Computed values

When cubic BaCa3Au (space group Pm-3m, No. 221) is calculated with r2SCAN meta-GGA, the distance to the convex hull is 26 meV atom⁻¹, the E_coh is 2.72 eV/atom, the density of states at the Fermi level is 0.69 per eV per atom, the bare electronic specific heat coefficient γ is 8.10 mJ/(mol K²), the density is 3.68 g/cm3 and the E_form (SOC) is -0.382 eV/atom. We ran PBEsol+DMFT on orthorhombic NbP (space group Pnma, No. 62) (same cell size and shape as WP) and found that its Sommerfeld coefficient γ is 1.456 mJ/(mol K²). In experiments on NbP (I41md), the Sommerfeld coefficient is 0.15 mJ/(mol K²) (below 10 K, from the heat capacity, on a single crystal). When rhombohedral CaNiCu2 (space group R-3m, No. 166) is calculated with r2SCAN meta-GGA, the distance to the convex hull is 18 meV atom⁻¹, the E_coh is 3.73 eV/atom, the density of states at the Fermi level is 0.43 per eV per atom, the bare electronic specific heat coefficient γ is 4.08 mJ/(mol K²) and the density is 6.19 g/cm3. When Ca3InAs2N (space group Immm) is calculated with r2SCAN meta-GGA, the distance to the convex hull is 43 meV atom⁻¹, the E_coh is 3.79 eV/atom, the density of states at the Fermi level is 0.005 per eV per atom, the bare electronic specific heat coefficient γ is 0.084 mJ/(mol K²) and the density is 4.30 g/cm3. When bcc Na is calculated with r2SCAN meta-GGA, the Cv (T = 50 K) is 14.8 J/(mol K), the Cv (T = 100 K) is 21.5 J/(mol K), the Cv (T = 200 K) is 24.0 J/(mol K), the Cv (T = 298 K) is 24.5 J/(mol K), the Cv (T = 600 K) is 24.8 J/(mol K) and the Cv (T = 1000 K) is 24.9 J/(mol K). Experiment gives it a heat capacity of 28.2 J/(mol K) (300 K). When CuSn with indium occupying 1 out of 10 tin sites is calculated with r2SCAN meta-GGA, the volume change relative to the constituent elements is -4.69 %, the formation energy is -0.0516 eV/atom and the energy above the convex hull of competing phases is -0.0023 eV/atom. We ran PBEsol+DMFT on monoclinic TaTiGe2 (space group P2/m, No. 10) and found that its Sommerfeld coefficient γ is 5.432 mJ/(mol K²). We ran r2SCAN meta-GGA on NbVPt2 (space group Cmmm) and found that its distance to the convex hull is 47 meV atom⁻¹, its E_coh is 6.26 eV/atom, its density of states at the Fermi level is 0.61 per eV per atom, its bare electronic specific heat coefficient γ is 5.80 mJ/(mol K²), its density is 14.45 g/cm3 and its E_form (SOC) is -0.642 eV/atom.